First-principles data

We ran r2SCAN on AgCu2Mg6 in Immm and found that its average volume per atom is 18.6 Å3/atom. Experimentally, SrCO3 (Pnma) has a volume of 12.95 Å³/atom (diffraction). We ran SevenNet-0 (machine-learned potential) on post-aragonite strontium carbonate and found that its average volume per atom is 12.2 Å3/atom. We ran r2SCAN+U on MnLi2AsO6 in C2 and found that its average volume per atom is 9.8 Å3/atom. We ran optPBE-vdW on Pb3PdPt2LaCa2 in Amm2 and found that its average volume per atom is 24.7 Å3/atom.